When V on Y's site in tetragonal YOF (space group P4/nmm) is calculated with DD-RSH-CAM, the transition level above valence band (+2/+1) is 0.83 eV, the transition level below conduction band (+2/+1) is 7.58 eV, the transition level above valence band (+1/0) is 2.85 eV, the transition level below conduction band (+1/0) is 5.56 eV and the transition level above valence band (0/-1) is 4.68 eV. When In2Ga2B4AsP7 (space group P1, triclinic) (P1 ordered phase, 26% dissimilar pairs) is calculated with PET-OMat-S (machine-learned potential) (remark: doubtful: a label or description may not fit the structure that was computed), the energy relative to the P1 order with 32% unlike pairs is 11.41 meV/atom. We ran r²SCAN on AgPtO2 (space group P2/m, monoclinic) and found that its bulk modulus is 143 GPa. We ran r2SCAN+rVV10 on LiSc2Br6 (space group C2/c, monoclinic) and found that its calculated band gap is 0.68 eV. We ran r²SCAN on Lu3SbO7 (space group P-1, triclinic) and found that its nearest neighbours (Sb–O) is 1.95 Å and its nearest neighbours (Lu–O) is 2.14 Å. When BiIn2Se4I (space group Pnma, orthorhombic) is calculated with r2SCAN+rVV10, the electrons per atom (filled shells, Bi 6s) is 1.9, the band centre from the valence band top (filled shells, Bi 6s) is -9.96 eV, the electrons per atom (filled shells, Bi 6p) is 2.3, the electrons per atom (filled shells, In 5s) is 1.0, the band centre from the valence band top (filled shells, In 5s) is -5.49 eV and the electrons per atom (filled shells, In 5p) is 1.6. When Sc4Mg3In2 (space group P-3m1, trigonal) is calculated with r²SCAN, the states at the Fermi level is 0.47 per eV per atom. When SrMnSn3 (space group Pm-3m, cubic) is calculated with r²SCAN (remark: not the ground state), the magnetic moment is 0.00 μB/atom. We ran r2SCAN+U+rVV10 on Mn2AuBr8 (space group C2/m, monoclinic) and found that its nearest neighbours (Au–Br) is 2.45 Å and its nearest neighbours (Mn–Br) is 2.48 Å. We ran r²SCAN on Li4AlAsO6 (space group C2, monoclinic) and found that its electron mass (at 14° from the normal to the bc plane) is 0.64 m_e, its electron mass (along b) is 0.69 m_e and its electron mass (at 14° from c) is 1.1 m_e. We ran r²SCAN on Tl2PbCu(NO2)6 (space group Fmmm, orthorhombic) and found that its rms displacement along one axis at 0 K (Tl) is 0.053 Å, its rms displacement along one axis at 0 K (Pb) is 0.037 Å, its rms displacement along one axis at 0 K (Cu) is 0.048 Å, its rms displacement along one axis at 0 K (N) is 0.066 Å and its rms displacement along one axis at 0 K (O) is 0.079 Å. We ran r²SCAN on BaY2GeN4 (space group Cmcm, orthorhombic) and found that its rms displacement at 298 K (Ge, a) is 0.063 Å, its rms displacement at 298 K (Ge, b) is 0.058 Å, its rms displacement at 298 K (Ge, c) is 0.052 Å, its rms displacement at 298 K (N, a) is 0.073 Å, its rms displacement at 298 K (N, b) is 0.076 Å and its rms displacement at 298 K (N, c) is 0.081 Å. We ran r2SCAN+rVV10 with HSE06 band edges on P63/mmc MnTe(0001) on R-3m Sb2Te3(0001) and found that its valence offset (film less substrate) is -0.750 eV and its conduction offset (film less substrate) is 0.104 eV. We ran r²SCAN on ordered LaGa0.5Al0.5 (space group P21/m, monoclinic) and found that its resistivity times mean free path along worst axis is 40.7 ×10⁻¹⁶ Ω m² and its spin polarisation of current is 16 %. We ran r²SCAN on the (10-12) surface of LaYPd2As2 (space group P-3m1) (ending in As over Pd) and found that its surface energy is 1.04 J/m2. We ran r2SCAN+U shifted to the HSE06 gap on Co(BF4)F (space group C2/c) and found that its refractive index at long wavelengths is 1.38, its electronic permittivity is 1.92, its refractive index at 589 nm is 1.39, its birefringence at long wavelengths is 0.036, its birefringence at 589 nm is 0.039 and its Abbe number is 93. We ran r2SCAN+U on MnP4O11 (space group P21/c) and found that its shear modulus is 26 GPa and its Young's modulus is 64 GPa. We ran SG4 on Mg2SnS4 (space group I-42m, tetragonal) (remark: without LO-TO splitting) and found that its highest zone-center phonon is 352 cm-1. When Mg2SnS4 (Pnma) is measured, the highest zone-centre phonon is 400 cm⁻¹ (Raman). We ran r²SCAN on CoNiIr4Si4 (space group P-3m1, trigonal) (2:2 superlattice) and found that its density of states within about 0.4 eV of the Fermi level is 0.333 states/eV per atom. When C19H17ClO (space group P21, monoclinic) is calculated with HSE, the calculated least direct gap is 4.12 eV and the calculated band gap with spin-orbit coupling is 4.12 eV. When a film of rhombohedral ZnSnF6(01-12) on hexagonal GaN(11-20) is calculated with r2SCAN+rVV10 with HSE06 band edges, the valence offset (film less substrate) is -2.51 eV and the conduction offset (film less substrate) is 0.619 eV. We ran HSE on PaHSeCl (space group R3m) and found that its calculated band gap is 1.94 eV. We ran r²SCAN on Ca3Au4Ge2 (space group C2/m, monoclinic) and found that its elastic constant (C11) is 104 GPa, its elastic constant (C12) is 61.7 GPa, its elastic constant (C13) is 49.7 GPa, its elastic constant (C22) is 142 GPa, its elastic constant (C23) is 55.3 GPa and its elastic constant (C33) is 94.6 GPa. When a WTiO4(0 0 1) slab (space group P21, monoclinic) (thickness t = 5.1 Å) is calculated with PBEsol+DMFT, the largest lasting moment of a d shell in the paramagnet is 0.000 μB and the largest instantaneous moment of a d shell is 1.255 μB. We ran r²SCAN on C7H7N5O2S (space group P-1) (at 1.5 GPa) and found that its calculated smallest direct gap is 3.913 eV. We ran SevenNet-l3i5 (machine-learned potential) on MgHe2TiF6 (space group Fm-3m, cubic) and found that its volume is 11.7 Å³/atom. When Sr2NiPt3Si4 (space group P-4m2) is calculated with r²SCAN, the interband ε2 (3 eV) is 8.2 and the interband ε2 (5 eV) is 5.7. We ran r²SCAN on GeSb4Se7 (space group P-3m1, trigonal) (uniaxially strained by +1.5% along [1-100]) and found that its calculated smallest direct gap is 0.205 eV. We ran r²SCAN on Tm5Ge3C (space group P63/mcm, hexagonal) and found that its mean Bader basin volume (Tm) is 16.1 Å³, its mean Bader basin volume (Ge) is 31.1 Å³ and its mean Bader basin volume (C) is 16.6 Å³. When Cu2Mg3O5 (space group C2/m, monoclinic) (double counting: following, bands: pbesol, kelvin: 600) is calculated with PBEsol+DMFT at 600 K, the magnetic ions' share of the states at the poorer edge of the gap by DMFT, taken as 0 if there is no gap or a wide band sets it is 42 %. We ran TM on BaSb2O6 (space group P4/mmm, tetragonal) and found that its density of states within about 0.2 eV of the Fermi level is 0.224 states/eV per atom. We ran r²SCAN on the (110) surface of β-Ga2Se3 (space group Cc) (ending in Se over Ga and, on the other side, ending in Se over Se and Ga) and found that its mean surface energy is 0.65 J/m² and its mean tensile surface stress averaged over directions is -0.1 N/m.